Calculated properties

LDA run on K2PbSnBi2 (P3m1) finished: arithmetic mean of the Voigt and Reuss shear moduli = 13.30 GPa, E_VRH = 33.42 GPa, c11 = 45.77 GPa, c12 = 17.94 GPa, c13 = 14.45 GPa, c33 = 28.10 GPa
HSE06 run on Mg2SiO4 (P-3m1), Mg on Si's site finished: ε(1-/2-) − E_v = 2.28 eV, E_c − ε(1-/2-) = 4.39 eV
HSE06 with spin–orbit coupling run on CaLaAl3O7 (P21), holes (remark: The holes are so heavy that they may hop rather than move in bands, which the calculation assumes) finished: (PF/τ)_max (300 K) = 6.8 ×10¹⁰ W/(m K² s), (PF/τ)_max (600 K) = 9.5 ×10¹⁰ W/(m K² s), (PF/τ)_max (900 K) = 10 ×10¹⁰ W/(m K² s)
PET-OMAD-S (machine-learned potential) run on Al5N2AsSb2 (R3m) finished: frequency of the lowest Γ-point optical mode (negative values denote imaginary frequencies) = -44.43 cm^-1
r2SCAN run on Y3GaN2 (P6_3/mmc) finished: shortest Y–N distance = 2.40 Å, shortest Y–Ga distance = 3.12 Å
PET-OMat-S (machine-learned potential) run on Ga7NAs6 (R3m) finished: compression modulus = 62 GPa
r2SCAN+rVV10 and r2SCAN run on Zn2P2Se6 (C2/m) finished: α_e = 0.767, stabilisation energy of the electron polaron = 15 meV, e⁻ polaron eff. mass = 0.23 m_0, hole polaron coupling constant (Froehlich alpha) = 1.31, hole polaron binding energy = 26 meV, polaron effective mass m_p* (holes) = 0.72 m_0
r2SCAN+rVV10 run on HgInPSe (R3m), at 300 K finished: lattice thermal conductivity along the a axis = 2.2 W/m·K, b-axis lattice thermal conductivity = 2.2 W/m·K, lattice thermal conductivity κ_l in the c direction = 1.1 W/m·K
r2SCAN run on K3Cu2O4 (Cmcm) finished: largest sphere-integrated spin magnetic moment = 0.59 Bohr magnetons
r2SCAN run on CaInF3 (R3m) finished: shortest Ca–F distance = 2.24 Å, shortest In–F distance = 2.37 Å
HSE06 with spin–orbit coupling run on Ba5ZrN4F2 (Amm2), electrons as charge carriers finished: thermopower at 900 K for a doping level of 1e+18 cm⁻³ = -576 μV K⁻¹, thermopower at 900 K for a doping level of 1e+19 cm⁻³ = -378 μV K⁻¹, thermopower at 900 K for a doping level of 1e+20 cm⁻³ = -192 μV K⁻¹, thermopower at 900 K for a doping level of 1e+21 cm⁻³ = -59 μV K⁻¹
r2SCAN with spin–orbit coupling run on alpha-LaS2 (remark: The undoped crystal's own electrons and holes change the coefficient by 10 μV/K or more up to 10¹⁸ per cm³ at 900 K, and the second set's often at heavier doping and lower temperature too. Those values hang on the gap, and on giving electrons and holes the same relaxation time. r2SCAN usually makes a gap too narrow. HSE06 gives these bands a gap of 1.33 eV) finished: S (undoped, τ ∝ 1/DOS, 600 K) = -695 μV K⁻¹, S (undoped, τ ∝ 1/DOS, 900 K) = -467 μV K⁻¹
r2SCAN with spin–orbit coupling run on MgCd7Te8 (F-43m), electrons finished: thermopower at room temperature for a doping level of 1e+18 cm⁻³ = -211 μV K⁻¹, thermopower at room temperature for a doping level of 1e+19 cm⁻³ = -71 μV K⁻¹
r2SCAN run on MgZrIn (Amm2) finished: elastic constant C11 = 121 GPa, elastic constant C12 = 62.3 GPa, elastic constant C13 = 35.6 GPa, elastic constant C22 = 125 GPa, elastic constant C23 = 56.4 GPa, elastic constant C33 = 149 GPa
PBEsol run on HfTi3C2 (P6_3/mmc), neutral hafnium antisite on the titanium site (Hf_Ti) (3-fold site), 48 atoms/cell finished: DOS within ~0.4 eV of E_F = 0.610 states/eV per atom
r2SCAN+rVV10 run on H4N2SO2 (Fdd2) finished: compression modulus = 22 GPa
rVV10 run on NbPtS3Se (P3m1) finished: compression modulus = 48 GPa
r2SCAN run on Cu2Ge (P4/nmm) finished: Ge-site V_zz = -4.39 ×10²¹ V/m², EFG asymmetry (Ge) = 0.00, magnitude of the Ge quadrupole coupling constant = 20.8 MHz, highest ν_NQR(Ge) = 3.47 MHz
r2SCAN run on OsNbO4 (Pnc2) finished: site magnetic moment (max.) = 0.34 Bohr magnetons, saturation magnetisation μ_0M_s = 0.00 T, E(lowest non-FM order) − E(FM) = -33.1 meV per magnetic atom
r2SCAN run on La2Pt4InGa3 (P-4m2) finished: average Bader charge of La = 1.69 e, average Bader charge of Pt = -1.28 e, average Bader charge of In = 0.47 e, average Bader charge of Ga = 0.42 e
r2SCAN run on Ag2CuRhF6 (P2_1/c) finished: effective mass of holes at 6° to the ab-plane normal = 1.9 m_0, hole eff. mass (6° from a) = 3.2 m_0, effective hole mass parallel to b = 3.5 m_0
MACE-MPA-0 (machine-learned potential) run on KAsSe3 (Immm) (remark: doubtful: it relaxed to a cell whose proportions differ from the given one's by over 8%) finished: volume per atom = 32.7 Å³ per atom
r2SCAN run on ScTi2Al5 (I4/mmm) finished: spectral width of the indefinite-permittivity range = 0.00 eV, mean imaginary part of the interband dielectric function from 800 to 2500 nm = 38
r2SCAN+rVV10 with HSE06 band edges run on Al4(P2S6)3 (C2), P vacancy, site 4c at 0.19 0.19 0.17 (remark: further charges may be stable) finished: ε(1+/0) − E_v = 1.70 eV, E_c − ε(1+/0) = 1.51 eV, ε(0/1-) − E_v = 1.76 eV, E_c − ε(0/1-) = 1.45 eV
r2SCAN+rVV10 shifted to the HSE06 gap run on C10H4O9Sr2 (C2/c) finished: long-wavelength index of refraction = 1.80, ion-clamped dielectric constant = 3.22, real refractive index (589 nm) = 1.84, long-wavelength birefringence = 0.257, double refraction for 589 nm light = 0.298, Abbe number (ν_d) = 24
r2SCAN run on LiGeNbO5 (Pnma) finished: mean Bader atomic volume of lithium = 3.2 Å^3, mean Bader atomic volume of germanium = 7.8 Å^3, mean Bader atomic volume of niobium = 9.2 Å^3, mean Bader atomic volume of oxygen = 15.6 Å^3
r2SCAN run on GdCuOSe (P4/nmm), 155Gd Mössbauer spectrum finished: δ(Gd) relative to the SmPd3 source = 0.53 mm/s, signed quadrupole coupling constant (QCC) of Gd = 5.98 mm/s, Gd-site V_zz = 13.6 ×10²¹ V/m², EFG asymmetry (Gd) = 0.00
r2SCAN+rVV10 run on CoSe2 (C2/m) finished: volume per atom = 16.9 Å³ per atom; vs expt.: CoSe2 (Pa-3): volume 16.76 Å³/atom (diffraction)
PET-OMat-S+D3(BJ) (machine-learned potential) run on ZnGeN2 (I-42d) finished: arithmetic mean of the Voigt and Reuss shear moduli = 96.13 GPa, E_VRH = 242.2 GPa, c11 = 248.7 GPa, c12 = 123.0 GPa, c13 = 133.4 GPa, c33 = 237.2 GPa
r2SCAN+rVV10 run on CsNaVSe3 (Cmcm) finished: on-site magnetic moment m_V = 1.11 Bohr magnetons
r2SCAN+rVV10 with HSE06 band edges run on Gd2O3(110) [Ia-3]/Y2O3(110) [Ia-3] (remark: 4f levels left out) finished: valence band offset ΔE_v (positive if lower in Y2O3) = 0.19 eV, conduction band offset ΔE_c (positive if lower in Y2O3) = -0.09 eV
r2SCAN run on FeNi3 (P4/mmm) finished: free-carrier plasma frequency = 6.94 eV, r.m.s. Fermi speed = 3.94 ×10⁵ m/s, resistivity–mean free path product (ρλ) = 5.98 ×10⁻¹⁶ Ω m², minimum unscreened plasma frequency = 6.25 eV, highest plasma frequency ω_p in any direction = 7.25 eV, product of bulk resistivity and mean free path (ρ_0λ) along the optimal axis = 5.10 ×10⁻¹⁶ Ω m²